Calculated properties

Compound; Symmetry; System; Functional; Remark; Result; lab value
Cs2HgPdCl6; I4/mmm; -; HSE06; -; "computed smallest direct gap 2.41 eV; bandgap calculated with spin–orbit coupling (SOC) 2.16 eV; computed lowest direct bandgap including spin-orbit interaction 2.41 eV"; -
Y2IrZn; Amm2; -; r2SCAN; -; "absorptive part of the interband relative permittivity at 3 eV 11; absorptive part of the interband relative permittivity at 5 eV 4.9"; -
PrFeO4; P2_1/c; -; r2SCAN; 4f moments left out; "largest atomic magnetic moment 2.15 μB; magnetization 0.00 T; ferromagnetic stabilization energy relative to the lowest competing magnetic order -30.5 meV per magnetic atom"; -
LaPd3Si; P4mm; -; PBEsol; -; bulk resistivity at room temperature 28.6 μΩ-cm; -
RbAgPuSe3; Cmcm; -; r²SCAN+rVV10; -; VB1–VB2 splitting in the spin channel of the VBM 0.17 eV; -
C18H16O5S; P-1; -; r²SCAN+rVV10; -; "E_above_hull 203 meV per atom; E_coh 5.08 eV atom⁻¹; theoretical density 1.54 g/cc"; -
GeSiO4; C222_1; -; r2SCAN; -; ΔHf -2.37 eV atom⁻¹; -
MnV2O4; I41/a; -; r²SCAN+U; -; volume 11.1 Å^3/atom; MnV2O4 (Fd-3m): volume = 11.04 Å³/atom (diffraction)
Al2Si4O10(O2); P-1; (001) surface plane, top layer 2 O, then O, from the bulk band edges; HSE06; -; conduction band minimum below the vacuum level 2.80 eV; -
CuSeO3; P-1; at a pressure of 8 GPa; PBEsol+SOC; not the ground state; "maximum local spin moment 0.565 μB; largest orbital moment magnitude on any atom 0.054 μB"; CuSeO3 (P21/c): ordered moment = 0.73 μB (for Cu, the larger of two copper sites' moments, at 1.5 K, by neutron diffraction, on a powder and a single crystal)
NaPdH3; Pm-3m; -; r2SCAN; -; "reflectivity for light of wavelength 450 nm 77 %; reflectivity for light of wavelength 550 nm 73 %; reflectivity for light of wavelength 633 nm 58 %; reflectivity for light of wavelength 650 nm 56 %"; -
CaTi2Rh3; P4/mmm; -; r2SCAN; -; "reflectivity for light of wavelength 450 nm 49 %; reflectivity for light of wavelength 550 nm 44 %; reflectivity for light of wavelength 633 nm 47 %; reflectivity for light of wavelength 650 nm 47 %"; -
CsAuS; Cmcm; -; r²SCAN+rVV10; -; "root-mean-square displacement of Cs along one axis at 298 K 0.175 angstrom; root-mean-square displacement of Au along one axis at 298 K 0.160 angstrom; root-mean-square displacement of S along one axis at 298 K 0.177 angstrom"; -
YNiGe; Pnma; -; PBEsol; -; incompressibility 117 GPa; -
MgVO3; P-1; -; HSE06; -; computed smallest direct gap 3.04 eV; -
ZrCuAu2; Pmmn; -; r2SCAN; metallic, and in good metals electrons carry most of the heat; "B/G ratio 3.67; longitudinal sound velocity 3.96 km/s; speed of sound (transverse waves) 1.77 km/s; vm 2.00 km/s; characteristic Debye temperature Θ 231 K; minimum lattice thermal conductivity 0.63 W/(m·K)"; -
CsZnInI4; P2_1/m; -; r²SCAN+rVV10; -; "E_above_hull 9 meV per atom; E_coh 2.52 eV atom⁻¹; theoretical density 4.75 g/cc; formation energy per atom including spin-orbit coupling -0.949 eV atom⁻¹"; -
NbSe4; P4/mcc; -; SCAN; -; DOS within ~0.2 eV of EF 0.247 states/eV per atom; -
C12H12N4O2S; P-1; -; r²SCAN+rVV10 shifted to the HSE06 gap; -; "n(589 nm) at 50° from the a axis 1.56; refractive index at 22° from [001] at a wavelength of 589 nm 2.23; n(589 nm) at 42° from the a axis 2.32"; -
C10H18O4Pb; P-1; electrons; r²SCAN with spin–orbit coupling; The electrons are so heavy that they may hop rather than move in bands, which the calculation assumes; "(S²σ/τ)_max at T = 300 K 3.3 ×10¹⁰ W/(m K² s); (S²σ/τ)_max at T = 600 K 4.2 ×10¹⁰ W/(m K² s); (S²σ/τ)_max at T = 900 K 4.5 ×10¹⁰ W/(m K² s)"; -
TlAgHfS3; P21/m; -; r2SCAN; -; "E_above_hull 9 meV per atom; E_coh 4.43 eV atom⁻¹; theoretical density 6.98 g/cc; formation energy per atom including spin-orbit coupling -1.033 eV atom⁻¹"; -
Hg8Zn4Se6Te3S3; Cm; -; Stillinger-Weber (force field); -; incompressibility 58 GPa; -
YCo3Cu2; P6/mmm; -; r2SCAN; -; "d(log moment)/d(log volume) 0.75; hydrostatic bulk modulus 127 GPa"; -
alpha-SnO; P4/nmm; -; HSE06 with spin–orbit coupling; -; "intrinsic conductivity per unit relaxation time (σ/τ) at T = 300 K 0.017 ×10¹⁸ per Ω m s; intrinsic conductivity per unit relaxation time (σ/τ) at T = 600 K 0.55 ×10¹⁸ per Ω m s; intrinsic conductivity per unit relaxation time (σ/τ) at T = 900 K 2.1 ×10¹⁸ per Ω m s"; -